Simulation summary

At the PET-OMAD-S (machine-learned potential) level, ClNa (under 2 GPa pressure) shows a directionally averaged linear coefficient of thermal expansion (CTE) at 300 K of 26.47 ×10⁻⁶ K⁻¹, an overall Grueneisen parameter (T = 300 K) of 1.467, a heat capacity at 300 K under constant pressure of 49.00 J/(mol K) and a standard entropy at 298.15 K of 67.28 J/(mol K). As measured, ClNa (Fm-3m) at ambient pressure has a Grüneisen parameter of 1.58 (298 K, thermodynamic Grüneisen parameter) and a standard entropy of 72.13 J/(mol K) (298.15 K). As measured, ClNa (ClNa structure, Fm-3m) at ambient pressure has a linear thermal expansion coefficient of 40.4 10⁻⁶/K (300 K, X-ray diffraction). As measured, ClNa (rock salt, Fm-3m) at ambient pressure has a heat capacity of 49.8 J/(mol K) (273 K).
At the PBEsol level, LiF (space group Fm-3m) shows a directionally averaged linear coefficient of thermal expansion (CTE) at 300 K of 31.12 ×10⁻⁶ K⁻¹, an overall Grueneisen parameter (T = 300 K) of 1.670, a heat capacity at 300 K under constant pressure of 42.14 J/(mol K) and a standard entropy at 298.15 K of 34.86 J/(mol K). Experimentally, it has a linear thermal expansion coefficient of 37 10⁻⁶/K (273 to 373 K), a Grüneisen parameter of 1.6 (rock salt, single crystal, 300 K, from expansion, bulk modulus and heat capacity), a heat capacity of 40.16 J/(mol K) and a standard entropy of 35.88 J/(mol K) (298 K).
According to PET-OMAD-S (machine-learned potential), rock-salt MgSe (space group Fm-3m) has a directionally averaged linear coefficient of thermal expansion (CTE) at 300 K of 19.66 ×10⁻⁶ K⁻¹, an overall Grueneisen parameter (T = 300 K) of 1.922, a heat capacity at 300 K under constant pressure of 48.74 J/(mol K) and a standard entropy at 298.15 K of 67.28 J/(mol K). When it is measured, the heat capacity is 47.98 J/(mol K) (rock salt, 298 K) and the standard entropy is 62.76 J/(mol K) (rock salt, 298 K).
According to PET-OMAD-S (machine-learned potential), LiNiH2 (space group P4/mmm) (remark: doubtful) has a directionally averaged linear coefficient of thermal expansion (CTE) at 300 K of 12.65 ×10⁻⁶ K⁻¹, an overall Grueneisen parameter (T = 300 K) of 1.407, a heat capacity at 300 K under constant pressure of 53.20 J/(mol K) and a standard entropy at 298.15 K of 42.80 J/(mol K).
At the PBEsol level, zircon-type LuO4P (space group No. 141) shows a directionally averaged linear coefficient of thermal expansion (CTE) at 300 K of 4.529 ×10⁻⁶ K⁻¹, a linear thermal expansion coefficient perpendicular to the c axis at 300 K of 4.160 ×10⁻⁶ K⁻¹, an α_c at 300 K of 5.266 ×10⁻⁶ K⁻¹, an overall Grueneisen parameter (T = 300 K) of 0.858, a heat capacity at 300 K under constant pressure of 100.98 J/(mol K) and a standard entropy at 298.15 K of 99.42 J/(mol K). Experiment gives LuO4P (I41/amd) a linear thermal expansion coefficient of 6.2 10⁻⁶/K (zircon, 293 to 1273 K, dilatometer), a linear thermal expansion coefficient of 6 10⁻⁶/K (in the basal plane, 298 to 1273 K, high-temperature powder XRD), a linear thermal expansion coefficient of 7.2 10⁻⁶/K (along c, 298 to 1273 K, high-temperature powder XRD), a heat capacity of 99.72 J/(mol K) (298.15 K, fit to adiabatic and drop calorimetry) and a standard entropy of 99.72 J/(mol K) (298.15 K, adiabatic calorimetry).
At the PBEsol level, GaSb (under 2 GPa pressure) shows a directionally averaged linear coefficient of thermal expansion (CTE) at 300 K of 4.554 ×10⁻⁶ K⁻¹, an overall Grueneisen parameter (T = 300 K) of 0.589, a heat capacity at 300 K under constant pressure of 47.48 J/(mol K) and a standard entropy at 298.15 K of 76.32 J/(mol K). Experiment gives GaSb (F-43m) at ambient pressure a Grüneisen parameter of 0.75 (high-temperature value, thermal expansion), a heat capacity of 48.5 J/(mol K) (298.15 K) and a standard entropy of 18.18 cal/(mol K) (298.15 K). Experiment gives GaSb (zincblende, F-43m) at ambient pressure a linear thermal expansion coefficient of 6.9 10⁻⁶/K (300 K).
According to PBEsol, NbTa (space group No. 221) has a directionally averaged linear coefficient of thermal expansion (CTE) at 300 K of 6.897 ×10⁻⁶ K⁻¹, an overall Grueneisen parameter (T = 300 K) of 1.720, a heat capacity at 300 K under constant pressure of 50.42 J/(mol K) and a standard entropy at 298.15 K of 76.68 J/(mol K).
At the PBEsol level, B1 CTa shows a directionally averaged linear coefficient of thermal expansion (CTE) at 300 K of 5.320 ×10⁻⁶ K⁻¹, an overall Grueneisen parameter (T = 300 K) of 1.976, a heat capacity at 300 K under constant pressure of 37.28 J/(mol K) and a standard entropy at 298.15 K of 41.46 J/(mol K). Experiment gives it a linear thermal expansion coefficient of 6.46 10⁻⁶/K, a heat capacity of 8.76 cal/(mol K) (298.15 K, low-temperature calorimetry) and a standard entropy of 10.11 cal/(mol K) (298 K).
At the PET-OMAD-S (machine-learned potential) level, Co2HfSi2 (space group No. 139) shows a directionally averaged linear coefficient of thermal expansion (CTE) at 300 K of 8.353 ×10⁻⁶ K⁻¹, an overall Grueneisen parameter (T = 300 K) of 1.740, a heat capacity at 300 K under constant pressure of 107.50 J/(mol K) and a standard entropy at 298.15 K of 120.45 J/(mol K).
At the PET-OMAD-S (machine-learned potential) level, B1 BrK shows a directionally averaged linear coefficient of thermal expansion (CTE) at 300 K of 42.18 ×10⁻⁶ K⁻¹, an overall Grueneisen parameter (T = 300 K) of 1.628, a heat capacity at 300 K under constant pressure of 52.12 J/(mol K) and a standard entropy at 298.15 K of 97.70 J/(mol K). When it is measured, the linear thermal expansion coefficient is 42 10⁻⁶/K (rock-salt), the Grüneisen parameter is 1.46 (NaCl structure, 298 K, thermal expansion data), the heat capacity is 52 J/(mol K) and the standard entropy is 22.6 cal/(mol K) (298 K, heat capacity integration).
According to LDA, B1 HK (remark: doubtful) has a directionally averaged linear coefficient of thermal expansion (CTE) at 300 K of 29.05 ×10⁻⁶ K⁻¹, an overall Grueneisen parameter (T = 300 K) of 1.032, a heat capacity at 300 K under constant pressure of 37.52 J/(mol K) and a standard entropy at 298.15 K of 48.00 J/(mol K). Experiment gives it a linear thermal expansion coefficient of 39 10⁻⁶/K (293 to 673 K) and a heat capacity of 38 J/(mol K) (298 K).
According to PET-OMAD-S (machine-learned potential), cubic AsB (space group No. 216) has a directionally averaged linear coefficient of thermal expansion (CTE) at 300 K of 3.939 ×10⁻⁶ K⁻¹, an overall Grueneisen parameter (T = 300 K) of 0.749, a heat capacity at 300 K under constant pressure of 34.82 J/(mol K) and a standard entropy at 298.15 K of 33.00 J/(mol K). Experiment gives it a linear thermal expansion coefficient of 4.2 10⁻⁶/K (cubic), a Grüneisen parameter of 0.82 (295 K, from measured expansion), a heat capacity of 34.98 J/(mol K) (300 K, handbook value) and a standard entropy of 31.5 J/(mol K) (298 K).
According to LDA, B1 FRb has a directionally averaged linear coefficient of thermal expansion (CTE) at 300 K of 25.01 ×10⁻⁶ K⁻¹, an overall Grueneisen parameter (T = 300 K) of 1.502, a heat capacity at 300 K under constant pressure of 49.28 J/(mol K) and a standard entropy at 298.15 K of 75.82 J/(mol K). When it is measured, the linear thermal expansion coefficient is 34 10⁻⁶/K (NaCl structure, 298 K, dilatometer), the Grüneisen parameter is 1.37 (NaCl structure, 298 K, thermal expansion data), the heat capacity is 50.2 J/(mol K) (283 K) and the standard entropy is 18 cal/(mol K) (298 K).
At the PBEsol level, zincblende SZn shows a directionally averaged linear coefficient of thermal expansion (CTE) at 300 K of 6.683 ×10⁻⁶ K⁻¹, an overall Grueneisen parameter (T = 300 K) of 0.819, a heat capacity at 300 K under constant pressure of 45.18 J/(mol K) and a standard entropy at 298.15 K of 58.56 J/(mol K). As measured, it has a linear thermal expansion coefficient of 6.36 10⁻⁶/K (zincblende, 300 K), a Grüneisen parameter of -0.14 (zincblende, low-temperature limit, from thermal expansion), a heat capacity of 46 J/(mol K) (sphalerite) and a standard entropy of 57.7 J/(mol K) (298 K, more stable of two crystalline forms).
According to PET-OMAD-S (machine-learned potential), Sc2SbP (space group P4/mmm) has a directionally averaged linear coefficient of thermal expansion (CTE) at 300 K of 10.56 ×10⁻⁶ K⁻¹, an overall Grueneisen parameter (T = 300 K) of 1.507, a heat capacity at 300 K under constant pressure of 94.12 J/(mol K) and a standard entropy at 298.15 K of 124.00 J/(mol K).
At the PBEsol level, Ag shows a directionally averaged linear coefficient of thermal expansion (CTE) at 300 K of 16.63 ×10⁻⁶ K⁻¹, an overall Grueneisen parameter (T = 300 K) of 2.454, a heat capacity at 300 K under constant pressure of 25.32 J/(mol K) and a standard entropy at 298.15 K of 41.29 J/(mol K). As measured, it has a linear thermal expansion coefficient of 19.1 10⁻⁶/K (99.95 wt% min purity), a Grüneisen parameter of 2.4 (300 K, nominal value), a heat capacity of 25.3 J/(mol K) (fcc, 298 K) and a standard entropy of 42.55 J/(mol K) (native silver, 298 K).